According to HSE06, Sr$_{2}$MnTeO$_{6}$ [P2$_{1}$/c, monoclinic] has a formation enthalpy of -2.18 eV per atom.
At the PBEsol level, the neutral Al vacancy in RuAl$_{12}$ [Im$\bar{3}$, cubic] (calculated in a cell of 26 atoms) shows a density of states N(E) averaged over approximately E$_{F}$ ± 0.4 eV of 0.301 states/eV per atom.
According to r2SCAN+U, CaCrO$_{3}$ [P$\bar{1}$, triclinic] has a chromium site moment of 1.73 μ_B. Measurements on CaCrO3 (perovskite, Pnma) find an ordered moment of 1.2 μB (for Cr, quoted experimental value).
At the r²SCAN level, FePd$_{3}$Zn$_{2}$ [P4/mmm, tetragonal] shows a volume dependence of the magnetic moment, ∂ln m/∂ln V of 0.28 and a bulk modulus of 165 GPa.